Experimental results

[lab-measured] Sr2CaMoO6 (P21/c, Z = 2, diffraction): cell volume = 275.9 Å³, or 13.79 Å³ per atom
[lab-measured] NdPO4 (P21/c, Z = 4, diffraction): cell volume = 291.3 Å³, or 12.14 Å³ per atom